{"formula": "amorphous Si57Al24Zr10B9 oxynitride with 16% N", "xc": "r2SCAN+rVV10", "remark": "a learned potential made the glass", "vibrational entropy at 300 K [k_B per atom]": 1.67, "E_ZPE [meV atom⁻¹]": 101}
{"formula": "a-SiH (atomic ratio Si:H = 54:46, density 1.951 g/cm³)", "xc": "r2SCAN+rVV10", "remark": "a learned potential made the glass", "vibrational entropy at 300 K [k_B per atom]": 1.70, "E_ZPE [meV atom⁻¹]": 130}
{"formula": "monoclinic RbCr3O8", "sg": "C2/m, #12", "xc": "r2SCAN+U", "heat capacity at 50 K and constant volume [J/(mol K)]": 49, "heat capacity at 100 K and constant volume [J/(mol K)]": 103, "heat capacity at 200 K and constant volume [J/(mol K)]": 175, "heat capacity at 298 K and constant volume [J/(mol K)]": 216, "heat capacity at 600 K and constant volume [J/(mol K)]": 269, "heat capacity at 1000 K and constant volume [J/(mol K)]": 287}
{"formula": "cubic Sr2PtInO6", "sg": "Fm-3m, #225", "xc": "r2SCAN", "formation energy relative to the convex hull [meV atom⁻¹]": 56, "E_coh per atom [eV atom⁻¹]": 4.78, "DOS at the Fermi level [per eV per atom]": 0.38, "bare electronic specific heat coefficient γ [mJ/(mol K²)]": 9.1, "density [g cm⁻³]": 7.27, "formation enthalpy with spin-orbit coupling [eV atom⁻¹]": -1.931}
{"formula": "full-Heusler Co2TiSi", "xc": "r2SCAN", "vibrational entropy at 50 K [J/(mol K)]": 2.4, "vibrational entropy at 100 K [J/(mol K)]": 17.6, "vibrational entropy at 200 K [J/(mol K)]": 58.4, "vibrational entropy at 298 K [J/(mol K)]": 91.2, "vibrational entropy at 600 K [J/(mol K)]": 156.0, "vibrational entropy at 1000 K [J/(mol K)]": 206.0}
{"formula": "tetragonal RuCoCuAl", "sg": "P4mm, #99", "case": "+4.5% shear strain between [001] and [110]", "xc": "PBEsol+DMFT", "electronic specific-heat coefficient γ [mJ/(mol K²)]": 19.188}
{"formula": "orthorhombic Mg14SnBi", "sg": "Amm2, #38", "xc": "r2SCAN", "formation energy relative to the convex hull [meV atom⁻¹]": 86, "E_coh per atom [eV atom⁻¹]": 1.86, "DOS at the Fermi level [per eV per atom]": 0.37, "bare electronic specific heat coefficient γ [mJ/(mol K²)]": 13.9, "density [g cm⁻³]": 2.99, "formation enthalpy with spin-orbit coupling [eV atom⁻¹]": -0.008}
{"formula": "rhombohedral MnGe2Se4", "sg": "R-3m, #166", "xc": "r2SCAN+rVV10", "formation energy relative to the convex hull [meV atom⁻¹]": 32, "E_coh per atom [eV atom⁻¹]": 3.63, "DOS at the Fermi level [per eV per atom]": 0.26, "bare electronic specific heat coefficient γ [mJ/(mol K²)]": 4.20, "density [g cm⁻³]": 5.62}
{"formula": "amorphous Al53B40Si7 oxide", "xc": "r2SCAN+rVV10", "remark": "a learned potential made the glass", "vibrational entropy at 300 K [k_B per atom]": 1.54, "E_ZPE [meV atom⁻¹]": 108}
{"formula": "tetragonal KFeAs", "sg": "P4/nmm, #129", "xc": "PBEsol+DMFT", "electronic specific-heat coefficient γ [mJ/(mol K²)]": 8.919}
{"formula": "trigonal SrLaIn", "sg": "P3m1, #156", "xc": "r2SCAN", "formation energy relative to the convex hull [meV atom⁻¹]": 73, "E_coh per atom [eV atom⁻¹]": 3.14, "DOS at the Fermi level [per eV per atom]": 0.20, "bare electronic specific heat coefficient γ [mJ/(mol K²)]": 1.41, "density [g cm⁻³]": 5.33}
{"formula": "tetragonal ordered Hf0.5Ti0.5TaGe", "sg": "I4mm, #107", "xc": "PBEsol+DMFT", "electronic specific-heat coefficient γ [mJ/(mol K²)]": 3.396}
{"formula": "tetragonal Ru2PtGa3", "sg": "P4/mmm, #123", "xc": "PBEsol+DMFT", "electronic specific-heat coefficient γ [mJ/(mol K²)]": 5.826}
{"formula": "monoclinic Cs2GeSe4", "sg": "C2/m, #12", "xc": "r2SCAN+rVV10", "vibrational entropy at 50 K [J/(mol K)]": 75.6, "vibrational entropy at 100 K [J/(mol K)]": 156.1, "vibrational entropy at 200 K [J/(mol K)]": 260.4, "vibrational entropy at 298 K [J/(mol K)]": 326.2, "vibrational entropy at 600 K [J/(mol K)]": 445.2, "vibrational entropy at 1000 K [J/(mol K)]": 534.1}
{"formula": "hexagonal Rb5PtAs2", "sg": "P63/mmc, #194", "xc": "r2SCAN+rVV10", "formation energy relative to the convex hull [meV atom⁻¹]": 0.0, "E_coh per atom [eV atom⁻¹]": 2.52, "DOS at the Fermi level [per eV per atom]": 0.26, "bare electronic specific heat coefficient γ [mJ/(mol K²)]": 4.88, "density [g cm⁻³]": 4.39, "formation enthalpy with spin-orbit coupling [eV atom⁻¹]": -0.467}
{"formula": "monoclinic YPu2F8", "sg": "C2/m, #12", "xc": "r2SCAN+U", "formation energy relative to the convex hull [meV atom⁻¹]": 117, "DOS at the Fermi level [per eV per atom]": 0.64, "bare electronic specific heat coefficient γ [mJ/(mol K²)]": 16.5, "density [g cm⁻³]": 6.50, "density of states at the Fermi energy including spin-orbit interaction [per eV per atom]": 0.72}
{"formula": "orthorhombic CoAl3", "sg": "Cmcm, #63", "xc": "PBEsol", "lowest q = 0 optical phonon frequency ν_opt (minus sign if imaginary) [cm⁻¹]": 151.4, "directionally averaged linear coefficient of thermal expansion (CTE) at room temperature [×10⁻⁶ K⁻¹]": 13.89, "mode-averaged Grüneisen parameter at room temperature": 1.935, "Cp at room temperature [J/(mol K)]": 91.72, "standard entropy at 298.15 K [J/(mol K)]": 99.96}
{"formula": "orthorhombic Ta6RhPt5", "sg": "Immm, #71", "xc": "r2SCAN", "formation energy relative to the convex hull [meV atom⁻¹]": 0.0, "E_coh per atom [eV atom⁻¹]": 7.47, "DOS at the Fermi level [per eV per atom]": 0.53, "bare electronic specific heat coefficient γ [mJ/(mol K²)]": 14.9, "density [g cm⁻³]": 18.69, "formation enthalpy with spin-orbit coupling [eV atom⁻¹]": -0.672}
{"formula": "monoclinic La2PtCu2", "sg": "C2/m, #12", "xc": "r2SCAN", "formation energy relative to the convex hull [meV atom⁻¹]": 53, "E_coh per atom [eV atom⁻¹]": 4.84, "DOS at the Fermi level [per eV per atom]": 0.58, "bare electronic specific heat coefficient γ [mJ/(mol K²)]": 6.90, "density [g cm⁻³]": 8.58, "formation enthalpy with spin-orbit coupling [eV atom⁻¹]": -0.563}
{"formula": "Sr3LaAlNb4SiO14", "sg": "P21", "xc": "r2SCAN, harmonic", "ratio of upper to lower edge energy of the lowest-energy phonon gap with the r2SCAN meta-GGA (taken as 1 if gapless)": 1.02, "r2SCAN zero-point vibrational energy [meV atom⁻¹]": 70.7, "DFT (r2SCAN) vibrational entropy at T = 298 K [J/(mol K)]": 444}
{"formula": "Sm2NiMnO6", "sg": "P21/c", "xc": "r2SCAN+U", "vibrational entropy at 50 K [J/(mol K)]": 12, "vibrational entropy at 100 K [J/(mol K)]": 45, "vibrational entropy at 200 K [J/(mol K)]": 124, "vibrational entropy at 298 K [J/(mol K)]": 194, "vibrational entropy at 600 K [J/(mol K)]": 345, "vibrational entropy at 1000 K [J/(mol K)]": 468}
{"formula": "monoclinic Tl3Mn2I8", "sg": "C2/m, #12", "xc": "r2SCAN+U+rVV10", "formation energy relative to the convex hull [meV atom⁻¹]": 101, "DOS at the Fermi level [per eV per atom]": 0.31, "bare electronic specific heat coefficient γ [mJ/(mol K²)]": 9.5, "density [g cm⁻³]": 5.34, "formation enthalpy with spin-orbit coupling [eV atom⁻¹]": -0.593}
{"formula": "tetragonal Ho2Pd2In", "sg": "P4/mbm, #127", "xc": "r2SCAN", "formation energy relative to the convex hull [meV atom⁻¹]": 0.0, "DOS at the Fermi level [per eV per atom]": 0.49, "bare electronic specific heat coefficient γ [mJ/(mol K²)]": 5.75, "density [g cm⁻³]": 10.18}
{"formula": "triclinic AuInHfO5", "sg": "P1, #1", "xc": "PET-MAD, harmonic, on a structure that the potential relaxed and DFT didn't", "first phononic band gap edge ratio from a machine-learned interatomic potential (upper/lower, 1 when there is no gap)": 1.03, "zero-point vibrational energy (ZPVE) from a machine-learning interatomic potential [meV atom⁻¹]": 64.0, "MLIP vibrational entropy S_vib at 298 K [J/(mol K)]": 173.6}
{"formula": "monoclinic CuB3SeS3", "sg": "C2/m, #12", "xc": "r2SCAN, harmonic", "ratio of upper to lower edge energy of the lowest-energy phonon gap with the r2SCAN meta-GGA (taken as 1 if gapless)": 1.12, "r2SCAN zero-point vibrational energy [meV atom⁻¹]": 73.9, "DFT (r2SCAN) vibrational entropy at T = 298 K [J/(mol K)]": 149.6}
{"formula": "tetragonal Ni2PdAl2", "sg": "P4/mbm, #127", "xc": "r2SCAN", "formation energy relative to the convex hull [meV atom⁻¹]": 102, "E_coh per atom [eV atom⁻¹]": 4.70, "DOS at the Fermi level [per eV per atom]": 0.39, "bare electronic specific heat coefficient γ [mJ/(mol K²)]": 4.55, "density [g cm⁻³]": 7.32}
{"formula": "rhombohedral BaSrCuGe", "sg": "R3m, #160", "xc": "r2SCAN+rVV10", "formation energy relative to the convex hull [meV atom⁻¹]": 113, "E_coh per atom [eV atom⁻¹]": 3.49, "DOS at the Fermi level [per eV per atom]": 0.67, "bare electronic specific heat coefficient γ [mJ/(mol K²)]": 6.28, "density [g cm⁻³]": 4.33}
{"formula": "alpha-Cu2V2O7", "xc": "r2SCAN", "heat capacity at 50 K and constant volume [J/(mol K)]": 43, "heat capacity at 100 K and constant volume [J/(mol K)]": 95, "heat capacity at 200 K and constant volume [J/(mol K)]": 165, "heat capacity at 298 K and constant volume [J/(mol K)]": 202, "heat capacity at 600 K and constant volume [J/(mol K)]": 250, "heat capacity at 1000 K and constant volume [J/(mol K)]": 264}
{"formula": "tetragonal Ti5Co4Ag", "sg": "P4/mmm, #123", "xc": "PBEsol+DMFT", "electronic specific-heat coefficient γ [mJ/(mol K²)]": 48.60}
{"formula": "cubic LaNiO3", "xc": "r2SCAN+U", "formation energy relative to the convex hull [meV atom⁻¹]": 21, "DOS at the Fermi level [per eV per atom]": 0.11, "bare electronic specific heat coefficient γ [mJ/(mol K²)]": 1.25, "density [g cm⁻³]": 7.26, "lab value": "LaNiO3 (R-3c): Sommerfeld coefficient 11.7 mJ/(mol K²) (on a single crystal); LaNiO3 (rhombohedral, R-3c): density 7.219 g/cm³"}
{"formula": "Co–Fe–B metallic glass (73 at.% Co, 15 at.% Fe and 12 at.% B)", "xc": "r2SCAN", "remark": "a learned potential made the glass", "vibrational entropy at 300 K [k_B per atom]": 3.26, "E_ZPE [meV atom⁻¹]": 43.5}
{"formula": "hexagonal Ta2Fe3Co", "sg": "P63/mmc, #194", "xc": "PBEsol+DMFT", "electronic specific-heat coefficient γ [mJ/(mol K²)]": 36.168}